DFT results

With PET-MAD-S 1.6 (machine-learned potential), we obtain for tetragonal rutile SnO2 (uniaxial strain ε = +0.5% along [001]) a lowest optical phonon at the zone centre (negative if imaginary) of 118.4 cm⁻¹, a mean lattice thermal conductivity at 300 K of 42.60 W/(m K), a lattice thermal conductivity across the c axis at 300 K of 35.91 W/(m K), a lattice thermal conductivity along the c axis at 300 K of 55.99 W/(m K) and a mean lattice thermal conductivity at 300 K with a single isotope of each element of 45.09 W/(m K). Experiment gives unstrained SnO2 (P42/mnm) a thermal conductivity of 30.3 W/(m K) (ceramic, 311 K, 98% SnO2, bulk density 6.62 g/cm3). Experiment gives unstrained SnO2 (rutile, P42/mnm) a thermal conductivity of 55 W/(m K) (in the basal plane). Experiment gives unstrained SnO2 (tetragonal, P42/mnm) a thermal conductivity of 51.4 W/(m K) (single crystal, along c, 298 K, laser flash).
With PBEsol, we obtain for Mg2GeO4 in Fd-3m (+1.5% biaxial strain in the (001) plane) a lowest optical phonon at the zone centre (negative if imaginary) of 189.7 cm⁻¹, a mean lattice thermal conductivity at 300 K of 26.51 W/(m K), a lattice thermal conductivity across the c axis at 300 K of 25.93 W/(m K), a lattice thermal conductivity along the c axis at 300 K of 27.67 W/(m K) and a mean lattice thermal conductivity at 300 K with a single isotope of each element of 27.45 W/(m K).
Calculations on YGaN2 in P-4m2 with LAK yield a lowest optical phonon at the zone centre (negative if imaginary) of 177.2 cm⁻¹.
Calculations on B3N2P in I-4m2 with MACE-MPA-0+D3(BJ) (machine-learned potential) (remark: doubtful: it relaxed to a cell whose proportions differ from the given one's by over 8%) yield a lowest optical phonon at the zone centre (negative if imaginary) of 247.2 cm⁻¹.
With PBEsol, we obtain for Ta2Mo3 in R-3m a lowest optical phonon at the zone centre (negative if imaginary) of 154.8 cm⁻¹, a resistivity from phonons at 300 K (in the basal plane) of 5.223 μΩ cm, a resistivity from phonons at 300 K (along c) of 6.338 μΩ cm, an electron-phonon coupling constant λ of 0.229 and an electrons' mean free path at 300 K of 18.17 nm. In experiments on Mo0.6Ta0.4 (alloy, Im-3m), the resistivity is 21.2 μΩ cm (273 K, dc four-probe).
With SevenNet-0 (machine-learned potential), we obtain for Ni6GeSi2 in P-62m a lowest optical phonon at the zone centre (negative if imaginary) of 107.4 cm⁻¹.
With PET-OMat-S (machine-learned potential), we obtain for omega-Ti (under biaxial strain of -1% in the (0001) plane) a lowest optical phonon at the zone centre (negative if imaginary) of 84.12 cm⁻¹.
Calculations on NaCl-type ScAs (under biaxial strain of +2.4% in the (001) plane) with MACE-MPA-0 (machine-learned potential) yield a lowest optical phonon at the zone centre (negative if imaginary) of 186.4 cm⁻¹.
With PET-MAD-S 1.6 (machine-learned potential), we obtain for NbW3 in Pm-3m a lowest optical phonon at the zone centre (negative if imaginary) of 118.6 cm⁻¹.
With PBEsol, we obtain for Hf2N2S in P-3m1 (at a pressure of 9 GPa) a lowest optical phonon at the zone centre (negative if imaginary) of 125.6 cm⁻¹ and a lattice thermal conductivity along the c axis at 300 K of 14.29 W/(m K).
Calculations on CdSnSeTe in P3m1 with PBEsol yield a lowest optical phonon at the zone centre (negative if imaginary) of 44.81 cm⁻¹.
With PET-OMat-S+D3(BJ) (machine-learned potential), we obtain for B2NP in Cm a lowest optical phonon at the zone centre (negative if imaginary) of 265.0 cm⁻¹.
Calculations on HfTaN2 in P-6m2 with r2SCAN yield a lowest optical phonon at the zone centre (negative if imaginary) of 111.5 cm⁻¹, a resistivity from phonons at 300 K (in the basal plane) of 41.44 μΩ cm, a resistivity from phonons at 300 K (along c) of 18.10 μΩ cm, an electron-phonon coupling constant λ of 0.570 and an electrons' mean free path at 300 K of 5.274 nm.
Calculations on NaPCO in R3m with SevenNet-0 (machine-learned potential) yield a lowest optical phonon at the zone centre (negative if imaginary) of 48.88 cm⁻¹.
With MACE-MPA-0+D3(BJ) (machine-learned potential), we obtain for SnSSe in P2/m (uniaxial strain ε = +3% along [001]) a lowest optical phonon at the zone centre (negative if imaginary) of 63.26 cm⁻¹.
Calculations on MgAgAs-type ScAuSn (at a pressure of 0.5 GPa) with PBEsol yield a lowest optical phonon at the zone centre (negative if imaginary) of 154.5 cm⁻¹, a mean lattice thermal conductivity at 300 K of 11.59 W/(m K) and a mean lattice thermal conductivity at 300 K with a single isotope of each element of 11.71 W/(m K). When ScAuSn (F-43m) at ambient pressure is measured, the thermal conductivity is 11 W/(m K) (polycrystal, 295 K, less the electrons' part, flash diffusivity with Dulong-Petit heat capacity).